First-principles data

Crystal; Symmetry; Case; lab value; Functional; Result
FeAmO3; Pnma; -; -; r2SCAN+U; "electric field gradient Vzz at Fe 1.25 ×10²¹ V/m²; EFG asymmetry parameter η at the Fe site 0.81"
InAlSb₂; I-42d; temperature: 300, bands: hse06, carriers: electrons, doping: 19; -; r2SCAN's bands fitted to HSE06's (with spin-orbit coupling); band-gap energy of the bands employed, from HSE06 with spin-orbit coupling (SOC) 1.15 eV
FeCoIn; I4mm; -; -; PBEsol; "stiffness matrix element C12 114.9 GPa; stiffness matrix element C13 125.5 GPa; stiffness matrix element C33 181.6 GPa; stiffness matrix element C44 88.35 GPa; maximum local spin moment 2.486 μ_B; atomic orbital magnetic moment (most magnetic element) 0.068 μ_B"
half-Heusler yttrium platinum antimonide; -; -; a = 6.538 Å (polycrystal, powder X-ray diffraction at room temperature); HSE06; unit cell dimension a 6.563 Å
LaAuS₂; Pmma; -; -; PBEsol; bulk elastic modulus 53 GPa
VMnRu₂; P4/mmm; -; -; r2SCAN; "average atomic basin volume of vanadium from Bader analysis 9.3 Å³; average atomic basin volume of manganese from Bader analysis 10.1 Å³; average atomic basin volume of ruthenium from Bader analysis 17.1 Å³"
Cd₂Sn₂AsP₃; C2; temperature: 300; -; PBEsol; phonon contribution to the thermal conductivity along c at room temperature (Peierls–Boltzmann equation, GGA-PBEsol) 12.49 W/(m·K)
Cs₄InGa₃Se₈; Cc; -; -; the study of doping limits (r2SCAN, against HSE06's band edges); n-type Fermi-level pinning position below the conduction band edge 0.01 eV
HgIn₂Se₃S; P1; -; -; HSE06; "calculated smallest direct band-gap energy Eg,dir 1.57 eV; calculated band gap including spin-orbit coupling 1.46 eV; calculated minimum vertical band gap in the presence of SOC 1.46 eV"
SrNi₂Ga₂; P4/nmm; -; -; r2SCAN; "real part ε1 of the complex permittivity for 633 nm light -9.6; optical dielectric constant (imaginary part, 633 nm) 13"
ZrCuGa; Imm2; -; -; r2SCAN; "dNN(Cu–Ga) 2.42 Å; dNN(Zr–Cu) 2.85 Å; dNN(Zr–Ga) 2.88 Å"
Ba3Al2Sn3; Cmcm; -; -; r2SCAN; "shear modulus of elasticity 22.3 GPa; Young modulus 54.2 GPa; Poisson's ratio σ 0.22; D_calc 5.15 g/cm3; modulus of hydrostatic compression 31.1 GPa; Ranganathan–Ostoja-Starzewski anisotropy index 0.61"